{"compound": "trigonal ZrSiC₂", "space_group": "P3m1", "method": "PBEsol", "calculated lowest direct bandgap [eV]": 0.849}
{"compound": "tetragonal Al₂GaN₃", "space_group": "I4/mmm", "method": "PBE", "calculated lowest direct bandgap [eV]": 3.275, "expt.": "Al2GaN3 (alloy, P63mc): band gap = 4.87 eV (film, optical transmittance and reflectance)"}
{"compound": "rhombohedral B₂PSb", "space_group": "R3m", "system": "uniaxial strain ε = +1.5% along [0001]", "method": "PBE0@PBE", "calculated lowest direct bandgap [eV]": 3.001}
{"compound": "orthorhombic Ga₂AlAsSb₂(010)", "space_group": "Imm2", "system": "film 8.6 angstroms in thickness", "method": "r²SCAN", "calculated lowest direct bandgap [eV]": 1.089}
{"compound": "GaSe", "system": "free-standing 2D crystal, parallel bilayer, Se-on-Se stacking", "method": "vdW-DF-cx", "calculated lowest direct bandgap [eV]": 1.770}
{"compound": "K2SnBr6", "space_group": "P21/c", "system": "-1.5% biaxial strain in the (001) plane", "method": "PBEsol+D3(BJ)", "calculated lowest direct bandgap [eV]": 1.745}
{"compound": "moissanite-6H (SiC)", "system": "+0.8% (112̄0) biaxial strain", "method": "LDA", "calculated lowest direct bandgap [eV]": 3.038, "expt.": "unstrained SiC (cubic, F-43m): smallest direct gap = 6.0 eV (300 K)"}
{"compound": "tetragonal BPS₄", "space_group": "I4̄", "method": "r²SCAN", "calculated lowest direct bandgap [eV]": 2.702, "expt.": "BPS4 (alloy, Ibam): band gap = 3.3 eV (UV-vis-NIR spectroscopy)"}